DFT-r2SCAN predicts that potassium yttrium selenide (KYSe2) (R-3m) has a theoretical band gap Eg of 2.37 eV. DFT-HSE06 gives lithium aluminum niobium oxide (Li3Al2Nb3O12) (R-3) a theoretical minimum direct band gap of 3.25 eV. DFT-r2SCAN gives sodium strontium gold oxide (NaSr2AuO4) (P4/mmm) a total magnetic moment per atom of 0.00 μB/atom. DFT-r2SCAN predicts that Ga_Zn (site 1 of 2) in magnesium zinc oxide (MgZn2O3) (P3m1) (1-in-8 replacement) has an energy of substitution of 0.26 eV. DFT-HSE06 gives calcium lanthanum oxide (CaLa2O4) (Fd-3m) a theoretical band gap Eg of 5.27 eV. DFT-r2SCAN gives calcium europium thorium phosphide (CaEuTh2P4) (R-3m) (remark: the magnetic order is undecided) a total magnetic moment per atom of 0.00 μB/atom. PET-MAD-S 1.6 (machine-learned potential) gives rhombohedral Al4C3 (+1% biaxial strain in (0001), no Poisson relaxation) an energy relative to the unstrained structure of 2.827 meV per atom and an average in-plane stress (tensile positive) of 3.896 GPa. DFT-r2SCAN predicts that SrRuSbF (P4/nmm) has a total magnetic moment per atom of 0.00 μB/atom. DFT-HSE06 gives cesium silver oxide (Cs3AgO) (Pm-3m) a theoretical band gap Eg of 0.76 eV. r²SCAN+rVV10 gives strontium chromium chloride (SrCrCl4) (I4/mcm) a volume of 25.3 Å³/atom. In experiments on Mn2TeO6 (P42/mnm), the density is 5.69 g/cm³ (trirutile, powder, 293 K, pycnometry). DFT-PBE predicts that inverse trirutile Mn2TeO6 (P42/mnm) has a D_calc of 5.65 g cm⁻³, an energy relative to competing phases of 77 meV per atom and an E_coh per atom of 4.59 eV/atom. DFT-r2SCAN gives iridium zinc germanide (IrZnGe) (P4/nmm) (treated as non-magnetic) a theoretical band gap Eg of 0.00 eV. HSE (33% exact exchange) defect energies in mass action predicts that CuBr with 10% CuI, doped with 10^16.5 cm⁻³ Li, grown at 190 °C with anion share 1 has a log₁₀(p/cm⁻³) of 19.19, a log₁₀(solubility/cm⁻³) of 21.47 and a thermodynamic supersaturation of -0.457 eV. r²SCAN+rVV10 gives PdSe2Br6 (P-1) a volume of 30.2 Å³/atom. DFT-r2SCAN gives the Sc-Mg-Ni compound ScMgNi2 (Fm-3m) a D_calc of 5.29 g cm⁻³, an E_coh per atom of 4.06 eV/atom and a density of states at the Fermi energy of 0.71 per eV per atom. r²SCAN, for the best-conducting or the mean polarisation predicts that the Rb-Au-Tl compound Rb2AuTl (I4/mmm) (remark: above a zero of ε1 at 0.84 eV that is too damped to count) has a lowest plasmon resonance energy (max-conductivity or avg. polarization) of 1.81 eV. PET-MAD, anharmonic (SCPH), on a structure that the potential relaxed and DFT didn't gives CsCu3S2 (P-3m1) (temperature: 300) a lowest static phonon frequency in the supercell at 300 K (SCPH, machine-learned potential) of 17 cm-1, a static-limit frequency of the lowest-lying mode that doubles the unit cell, from SCPH at 300 K with a machine-learned force field of 24 cm-1, a static-limit frequency of the softest q = 0 optical phonon (if polar) at 300 K from SCPH with a machine-learned force field of 55 cm-1, a σ^A (300 K, SCPH, MLIP, incl. zero-point motion) of 0.29, a F_vib(300 K, SCPH, MLIP) of -42.1 meV per atom and a dynamical stabilization temperature (SCPH, machine-learned potential) of 0.0 K. When MgSiO3 (R-3) at ambient pressure is measured, the volume is 8.75 Å³/atom (diffraction). rigid-ion Morse (force field) gives akimotoite (MgSiO3) (R-3) (at a pressure of 12 GPa) a volume of 8.8 Å³/atom. DFT-r2SCAN gives NbWMo2 (Fm-3m) an E_form of -0.11 eV/atom. DFT-PBEsol predicts that tantalum molybdenum nitride (TaMoN) (P4/nmm) has a phonon-limited resistivity along the most conductive direction at 300 K of 8.09 μΩ cm, an electrical resistivity anisotropy ratio (max/min) of 5.88, a phonon-limited electrical resistivity at 77 K from the Ziman formula of 1.56 μΩ cm, a phonon-limited TCR at 300 K of 0.39 % per K, a Drude scattering time τ at 300 K of 13.6 fs and a plasma frequency (PBEsol) of 5.68 eV. DFT-r2SCAN predicts that CrNi (P4/mmm) has a theoretical band gap Eg of 0.00 eV. revPBE gives B2NAs (P-4m2) (-1.5% uniaxial strain along [110]) an energy relative to the unstrained structure of 2.231 meV per atom and a uniaxial stress σ (positive in tension) of -4.908 GPa. DFT-PBEsol predicts that ScInSi2O7 (C2) has a mean bond length at the Sc site for 6-fold coordination of 2.116 Å and a mean bond length at the In site for 6-fold coordination of 2.180 Å. DFT-HSE06 predicts that double perovskite LiSr2ReO6 (Fm-3m) has a theoretical band gap Eg of 3.07 eV.